Q: What does DFT (r2SCAN) give for intermetallic Y₃Au₇Sn₃ (P6₃/m)?
A: The bulk elastic modulus is 95 GPa.

Task: estimate the DFT (r2SCAN) result for YCuAsO (P4/nmm).
Answer: imaginary part of the dielectric constant due to interband transitions at 0.5 eV 17, imaginary part of the dielectric constant due to interband transitions at 0.75 eV 12, imaginary part of the dielectric constant due to interband transitions at 1 eV 11, imaginary part of the dielectric constant due to interband transitions at 1.25 eV 2.4, imaginary part of the dielectric constant due to interband transitions at 1.5 eV 1.0 and imaginary part of the dielectric constant due to interband transitions at 2 eV 1.3

Q: What does DSH give for BaZrO3 (I4/mcm)?
A: The calculated energy gap is 6.0 eV.
When BaZrO3 (perovskite, Pm-3m) is measured, the band gap is 5.0 eV (powder, optical spectroscopy).

Q: What does DFT (r2SCAN) give for hafnium nickel silicide (Hf₃Ni₄Si₂) (P6̄2m) (remark: metallic, and in good metals electrons carry most of the heat)?
A: The B/G is 2.47, the speed of longitudinal sound waves is 5.11 km/s, the transverse wave speed cT is 2.62 km/s, the mean acoustic wave velocity is 2.94 km/s, the Debye temperature TD is 360 K and the minimal lattice thermal conductivity (k_min) is 0.98 W m⁻¹ K⁻¹.

Q: What does DFT (r2SCAN) give for intermetallic Sc₄OsCd₃ (P4/mmm)?
A: The real part of the dielectric function at 633 nm is 4.1 and the imaginary dielectric function ε2(633 nm) is 17.

Q: What does r²SCAN with spin–orbit coupling give for conduction electrons in lanthanum zirconium oxide (La₄Zr₃O₁₂) (P1̄)?
A: The Seebeck coefficient S at T = 900 K and doping concentration 1e+18 cm⁻³ is -723 μV K⁻¹, the Seebeck coefficient S at T = 900 K and doping concentration 1e+19 cm⁻³ is -524 μV K⁻¹, the Seebeck coefficient S at T = 900 K and doping concentration 1e+20 cm⁻³ is -326 μV K⁻¹ and the Seebeck coefficient S at T = 900 K and doping concentration 1e+21 cm⁻³ is -129 μV K⁻¹.

Q: What does DFT (r2SCAN) give for terbium iridium germanide (Tb₄Ir₇Ge₆) (Im3̄m)?
A: The wavelength of the reflectance dip is 410 nm and the reflectivity at the dip wavelength is 47 %.

Q: What does DFT (r2SCAN) give for the (001) surface of Bi3TaO7 (C2221) (ending in Bi2O3 over O, from the bulk band edges)?
A: The E_vac − E_CBM is 2.0 eV.